Nb
First ionization potential: 652 kJ/mol

Mo
First ionization potential: 684 kJ/mol

Tc
First ionization potential: 687 kJ/mol

Ru
First ionization potential: 710 kJ/mol